DFT results

r²SCAN run on SrCu2 (P6/mmm) finished: energy above the convex hull = 35 meV per atom, crystal binding energy relative to isolated atoms = 3.23 eV/atom, total density of states (TDOS) at E_F = 0.37 per eV per atom, bare linear specific-heat coefficient γ_b = 2.64 mJ/(mol K²), ρ_calc = 5.40 g/cm^3
r²SCAN run on BaAg (Pnma) finished: energy above the convex hull = 0.0 meV per atom, crystal binding energy relative to isolated atoms = 2.72 eV/atom, total density of states (TDOS) at E_F = 0.66 per eV per atom, bare linear specific-heat coefficient γ_b = 3.14 mJ/(mol K²), ρ_calc = 5.63 g/cm^3; vs experimental value: density = 5.68 g/cm³ (FeB type, X-ray diffraction)
PET-OMAD-S (machine-learned potential) run on CsCl-type CsI (Pm-3m), under an applied pressure of 1 GPa finished: orientation-averaged linear thermal expansion coefficient α_L(300 K) = 29.89 10⁻⁶/K, Grüneisen parameter at 300 K = 1.581, C_p at 300 K = 51.68 J/(mol K), entropy at 298.15 K = 117.88 J/(mol K); vs experimental value: CsI (CsCl structure, Pm-3m) at ambient pressure: linear thermal expansion coefficient = 48.1 10⁻⁶/K (270 K, optical interference); CsI (CsCl type, Pm-3m) at ambient pressure: heat capacity = 52.8 J/(mol K); CsI (Pm-3m) at ambient pressure: Grüneisen parameter = 1.94, standard entropy = 123.1 J/(mol K) (298.15 K, evaluated compilation)
r²SCAN run on Ca3Au4Al4 (Immm) finished: energy above the convex hull = 0.0 meV per atom, crystal binding energy relative to isolated atoms = 3.86 eV/atom, total density of states (TDOS) at E_F = 0.42 per eV per atom, bare linear specific-heat coefficient γ_b = 10.8 mJ/(mol K²), ρ_calc = 7.48 g/cm^3, ΔH_f (incl. SOC) = -0.762 eV/atom
PBEsol run on CrB-type SrSi (Cmcm) finished: orientation-averaged linear thermal expansion coefficient α_L(300 K) = 13.19 10⁻⁶/K, Grüneisen parameter at 300 K = 1.274, C_p at 300 K = 48.04 J/(mol K), entropy at 298.15 K = 67.28 J/(mol K)
r²SCAN run on Hf2RuCu (P4/mmm) finished: energy above the convex hull = 58 meV per atom, crystal binding energy relative to isolated atoms = 6.19 eV/atom, total density of states (TDOS) at E_F = 0.66 per eV per atom, bare linear specific-heat coefficient γ_b = 6.20 mJ/(mol K²), ρ_calc = 12.87 g/cm^3, ΔH_f (incl. SOC) = -0.470 eV/atom
PBEsol+DMFT run on Ni8N (Fm-3m), uniaxial ε_[001] = +1.5%, ε_⊥ = 0 finished: electronic specific heat coefficient = 91.08 mJ/(mol K²)
r²SCAN run on NbRuRhAu (Pmmm) finished: energy above the convex hull = 67 meV per atom, crystal binding energy relative to isolated atoms = 5.65 eV/atom, total density of states (TDOS) at E_F = 0.71 per eV per atom, bare linear specific-heat coefficient γ_b = 6.68 mJ/(mol K²), ρ_calc = 13.45 g/cm^3, ΔH_f (incl. SOC) = -0.277 eV/atom